Computed values

With r2SCAN+rVV10 with HSE06 band edges, we obtain for the S vacancy in ordered W0.5Mo0.5S2 (P-6m2, #187) (2g site at (0, 0, 0.38)) a number of unpaired electrons in the 0 charge state of 0.00 and a number of unpaired electrons in the -1 charge state of 1.
Calculations on wurtzite GaP with DFT-HSE06 yield a theoretical min. direct gap of 2.17 eV. Experiment gives GaP (P63mc) a band gap of 2.19 eV (nanostructure, film, 10 K, photoluminescence excitation).
With DFT-r2SCAN, we obtain for Zn4InGaO7 (P6_3/mmc, #194) a K/G of 3.10, a vl of 6.23 km s⁻¹, a transverse sound velocity of 2.96 km s⁻¹, a Debye sound velocity vD of 3.33 km s⁻¹, a ΘD of 436 K and an amorphous limit of the lattice thermal conductivity of 1.3 W m⁻¹ K⁻¹.
Calculations on elpasolite Cs2AgBiBr6 (external pressure of 2 GPa) with DFT-PBEsol yield an electron band mass of 0.27 m₀.